{"compound": "Ag₇Mo", "space_group": "I4/mmm, No. 139", "method": "PBEsol", "remark": "not the ground state", "incompressibility [GPa]": 119}
{"compound": "AuCuB₂Se₄", "space_group": "I4̄, No. 82", "method": "r2SCAN", "incompressibility [GPa]": 93}
{"compound": "Na8TiP4", "space_group": "Fd-3m", "method": "r2SCAN", "incompressibility [GPa]": 30}
{"compound": "W₃Ti", "space_group": "Immm, No. 71", "method": "r2SCAN", "incompressibility [GPa]": 256}
{"compound": "SnGeSiO₆", "space_group": "P312, No. 149", "method": "r2SCAN", "incompressibility [GPa]": 247}
{"compound": "huntite-type HoFe₃B₄O₁₂", "space_group": "R32, No. 155", "method": "r2SCAN+U", "incompressibility [GPa]": 184}
{"compound": "double perovskite MoZnBa₂O₆", "method": "r2SCAN", "incompressibility [GPa]": 141}
{"compound": "InAlSi₂Te₆", "space_group": "P312, No. 149", "method": "HSE06+D3", "incompressibility [GPa]": 23}
{"compound": "Al₄AuCuY₆", "space_group": "I4/mmm, No. 139", "system": "in the Sc₆CuAuAl₄ lattice", "method": "r2SCAN", "incompressibility [GPa]": 142}
{"compound": "Fe2Ti3V(PO4)6", "space_group": "P1", "method": "r2SCAN+U", "incompressibility [GPa]": 140}
{"compound": "Sc₂Ba₃F₁₂", "space_group": "P4/mbm, No. 127", "method": "r2SCAN+rVV10", "incompressibility [GPa]": 72}
{"compound": "NbO₅As", "space_group": "P4/n, No. 85", "method": "r2SCAN", "incompressibility [GPa]": 59}
{"compound": "Zn₅Ba₃", "space_group": "P6₃/mmc, No. 194", "method": "r2SCAN", "incompressibility [GPa]": 32}
{"compound": "In₄CdSb₄S", "space_group": "R3m, No. 160", "method": "r2SCAN+rVV10", "incompressibility [GPa]": 47}
{"compound": "Bi₂Te₂O₇", "space_group": "C2/m, No. 12", "method": "MACE-MPA-0+D3(BJ) (machine-learned potential)", "incompressibility [GPa]": 48}
{"compound": "Zn₄AgRh₃", "space_group": "P4/mmm, No. 123", "method": "r2SCAN", "incompressibility [GPa]": 161}
{"compound": "HfIn₂CdO₆", "space_group": "R3, No. 146", "method": "MACE-MPA-0 (machine-learned potential)", "incompressibility [GPa]": 146}
{"compound": "RhMn₃P₂", "space_group": "Pmc2₁, No. 26", "method": "r2SCAN", "incompressibility [GPa]": 107}
{"compound": "Sr3Rh2Bi4", "space_group": "C2/m", "method": "r2SCAN+rVV10", "incompressibility [GPa]": 50}
{"compound": "MoTeCl3O2F3", "space_group": "Cm", "method": "r2SCAN+rVV10", "incompressibility [GPa]": 20}
{"compound": "RuYO₄", "space_group": "Pc, No. 7", "method": "r2SCAN", "incompressibility [GPa]": 164}
{"compound": "CuAu-I ordered GaInAs₂", "method": "r2SCAN+rVV10", "incompressibility [GPa]": 66}
{"compound": "molybdenum mononitride (MoN)", "space_group": "P6₃/mmc, No. 194", "method": "r2SCAN", "incompressibility [GPa]": 371, "expt.": "MoN (P63mc): bulk modulus = 345 GPa (powder, synchrotron X-ray diffraction in a diamond anvil cell)"}
{"compound": "AgY₂In", "space_group": "P4/mmm, No. 123", "method": "PET-MAD-S 1.6 (machine-learned potential)", "incompressibility [GPa]": 60}
{"compound": "Y6As2PS3", "space_group": "C2/m", "method": "r2SCAN", "incompressibility [GPa]": 89}
{"compound": "TaBa₂S₄", "space_group": "I4/mmm, No. 139", "method": "r2SCAN+rVV10", "incompressibility [GPa]": 71}
{"compound": "manganese carbodiimide (MnCN₂)", "space_group": "P6̄m2, No. 187", "method": "SevenNet-l3i5 (machine-learned potential)", "incompressibility [GPa]": 64}
{"compound": "Bi₅HfLa₃", "space_group": "P6₃/mcm, No. 193", "method": "r2SCAN+rVV10", "incompressibility [GPa]": 61}
{"compound": "In₃Au₃Y₂Ca", "space_group": "Amm2, No. 38", "method": "r2SCAN", "incompressibility [GPa]": 82}
{"compound": "scheelite-type lead molybdate", "method": "PBE", "incompressibility [GPa]": 65, "expt.": "bulk modulus = 67 GPa (scheelite, high-pressure powder x-ray diffraction)"}
{"compound": "In₃Sc₉N₂", "space_group": "P4/mmm, No. 123", "method": "r2SCAN+rVV10", "incompressibility [GPa]": 94}
{"compound": "Al₅V₂Ge₅", "space_group": "Cmcm, No. 63", "method": "PBEsol", "incompressibility [GPa]": 106}